DFT results

formula  symmetry  system  functional  cell volume per atom [Å^3/atom]  measured
BeCdSe2  P-4m2  +0.5% biaxial strain in the (001) plane  r2SCAN+D3(BJ)  22.2  -
MnRh2Zn  P4/mmm  -  r²SCAN  13.6  -
BiSc4Te3  I4/mmm  -  r2SCAN+rVV10  25.6  -
Ba2B6O9(OH)4  P21  -  LDA  9.3  volume 9.86 Å³/atom (296 K, diffraction)
K3CuF7  P4/mbm  -  r²SCAN  15.0  -
GaY3N4  C2/m  -  r²SCAN  13.5  -
Ti7V2Os8Si2  I4/mmm  -  r²SCAN  14.2  -
HgMo3Te6  R3m  -  r2SCAN+rVV10  26.3  -
carbon dioxide  Pbcn  at 1.5 GPa  r2SCAN+D3(BJ)-ATM  12.7  CO2 (Pa-3) at ambient pressure: volume 14.82 Å³/atom (150 K, diffraction)
NiAuSn  P63/mmc  -  r2SCAN+rVV10  16.2  -
ZnSnBr4  C2/c  -  r2SCAN+rVV10  31.7  -
Rh3In3Ge4  Im-3m  -  r²SCAN  18.2  -
YRhP  I41md  -  r²SCAN  18.5  -
Sn3NO4F3  R3  at 5 GPa  PBEsol  14.3  -
beta-TaNO  P21/c  -2% biaxial strain in the (001) plane  PET-MAD-S 1.6 (machine-learned potential)  10.4  unstrained TaNO (P21/c): volume 10.76 Å³/atom (diffraction)
Mg2Hg3SeTe4  Immm  -  PET-OMat-S (machine-learned potential)  27.3  -